Calculated properties

| formula | space group | case | theory | remark | result | experimental value |
|---|---|---|---|---|---|---|
| Na3MgTaO5 | P-1, no. 2 | - | hybrid DFT (HSE06) | - | computed band-gap energy 6.00 eV | - |
| RbCrSe2(11-20) surface | P-3m1, no. 164 | 7.6 Å slab | HSEsol | - | surface ionization potential (IP) 3.97 eV | - |
| SrLaNi8B2 | P6/mmm, no. 191 | - | DFT (r2SCAN) | - | orbital-resolved DOS at E_F for Sr 4d (eV⁻¹ per Sr atom) 0.12; orbital-resolved DOS at E_F for La 5d (eV⁻¹ per La atom) 0.19; orbital-resolved DOS at E_F for La 4f (eV⁻¹ per La atom) 0.035; orbital-resolved DOS at E_F for Ni 3d (eV⁻¹ per Ni atom) 0.30; orbital-resolved DOS at E_F for B 2p (eV⁻¹ per B atom) 0.17 | - |
| cubic LaH2(111) on a hexagonal Nb2GaC(0001) substrate | - | - | r2SCAN+rVV10 | - | interfacial work of separation 2.38 J m⁻²; shortest film–substrate distance 1.98 Å; junction contact potential -2.31 eV | - |
| KCu2Cl4 | Fddd, no. 70 | - | r2SCAN+U+rVV10 | - | formation energy -1.11 eV atom⁻¹ | - |
| Ba2N2Se | C2/c, no. 15 | - | r2SCAN+rVV10 | - | electron effective mass m* 1.10 mₑ | - |
| Sr2Ag5Zn2 | P4/mmm, no. 123 | - | DFT (r2SCAN) | - | average QTAIM charge of Sr 1.38 e; average QTAIM charge of Ag -0.52 e; average QTAIM charge of Zn -0.08 e | - |
| RbHoO2 | R-3m, no. 166 | - | DFT (r2SCAN) | - | Rb-projected mean phonon frequency 100 1/cm; Ho-projected mean phonon frequency 139 1/cm; O-projected mean phonon frequency 362 1/cm | - |
| AgCuTiTe3 | C2/m | - | Boltzmann equation in r2SCAN | - | coherence fraction κ_C/(κ_P + κ_C) at 300 K from r2SCAN BTE calculations 6.00 %; maximum-to-minimum directional phonon thermal conductivity ratio at 300 K from the r²SCAN functional 1.96; lattice thermal conductivity along the least conductive direction at 300 K (r2SCAN) 1.00 W/m-K; mean phonon Γ/ω (r2SCAN, 300 K) 3.0 %; average κ_L at 300 K (BTE, r2SCAN) 1.49 W/m-K | - |
| B3N2As | P3m1 | - | DFT (LDA) | - | electronic DOS in a window of about ±0.4 eV centered on the Fermi energy 0.081 states/eV per atom | - |
| fergusonite GdNbO4 | - | V_Gd[0], gadolinium-rich environment | DFT (r2SCAN) | - | formation energy E_f 14.79 eV | - |
| Zr2CoAs | P21/m, no. 11 | - | DFT (r2SCAN) | - | C11 271 GPa; C12 92.1 GPa; C13 79.5 GPa; C22 226 GPa; C23 99.7 GPa; C33 207 GPa | - |
| LaPd6Al4 | P-6m2 | - | DFT (r2SCAN) | - | λ_dip (reflectance) 560 nm; reflectance R(λ_dip) 48 % | - |
| Ni3AuO | Pm-3m, no. 221 | - | DFT (r2SCAN) | - | first-neighbor distance r(Ni–O) 1.93 Å; first-neighbor distance r(Ni–Au) 2.73 Å | - |
| VPd5Zn4 | P4/mmm | - | DFT (r2SCAN) | - | EFG tensor eigenvalue V_zz for V 2.85 ×10²¹ V/m²; (V_xx − V_yy)/V_zz at the V site 0.09; magnitude of the V quadrupole coupling constant 3.58 MHz; highest zero-field quadrupole resonance frequency of the V nuclei 0.767 MHz | - |
| cubic BAs | F-43m, no. 216 | - | PBE0 | - | computed minimum direct energy gap 4.78 eV | smallest direct gap = 4.12 eV (zinc blende, 300 K, spectroscopic ellipsometry) |
| AlH5C6OCl2 | P-1 | - | r2SCAN+rVV10 | - | first-neighbor distance r(H–C) 1.08 Å; shortest C–C bond length 1.38 Å; first-neighbor distance r(C–O) 1.40 Å; first-neighbor distance r(Al–O) 1.82 Å; first-neighbor distance r(Al–Cl) 2.09 Å | - |
| Ba2CrSnO6 | I4/mmm, no. 139 | - | r2SCAN+U | without LO-TO splitting | ω_max(Γ) 738 1/cm | - |
| Sr2BiF2 | I4/mmm, no. 139 | - | DFT (r2SCAN) | - | density of states at the Fermi energy 0.14 per eV per atom | - |
| Ti4InGeN2 | P-6m2 | - | DFT (r2SCAN) | - | first-neighbor distance r(Ti–N) 2.08 Å; first-neighbor distance r(Ti–Ge) 2.69 Å; first-neighbor distance r(Ti–In) 2.98 Å | - |
| non-crystalline Ga19Ge47Se34 (at.%) | - | - | r2SCAN+rVV10 | a learned potential made the glass; this method failed its lab check; its conductivities tend to be low | thermal conductivity (Allen-Feldman, 100 K) 0.237 W/m-K; thermal conductivity (Allen-Feldman, 150 K) 0.262 W/m-K; thermal conductivity (Allen-Feldman, 200 K) 0.273 W/m-K; thermal conductivity (Allen-Feldman, 250 K) 0.278 W/m-K; thermal conductivity (Allen-Feldman, 400 K) 0.284 W/m-K; thermal conductivity (Allen-Feldman, 500 K) 0.286 W/m-K | - |
| CaNbO2N | Pmc21, no. 26 | conduction electrons | r2SCAN + spin-orbit coupling | - | peak thermoelectric power factor per relaxation time at 300 K 21 ×10¹⁰ W/(m K² s); peak thermoelectric power factor per relaxation time at 600 K 47 ×10¹⁰ W/(m K² s); peak thermoelectric power factor per relaxation time at 900 K 63 ×10¹⁰ W/(m K² s) | - |
| Na5Sm4Si4O16F | I-4, no. 82 | - | DFT (r2SCAN) | - | largest linear electro-optic coefficient 0.29 pm/V; maximum n³r 1.51 pm/V; maximum electro-optic figure of merit n³r/ε (ε along the field) 0.13 pm/V | - |
| Ti2AuAl2 | P4/mbm, no. 127 | - | DFT (r2SCAN) | - | C11 239 GPa; C12 101 GPa; C13 74.9 GPa; C33 178 GPa; C44 106 GPa; C66 89.0 GPa | - |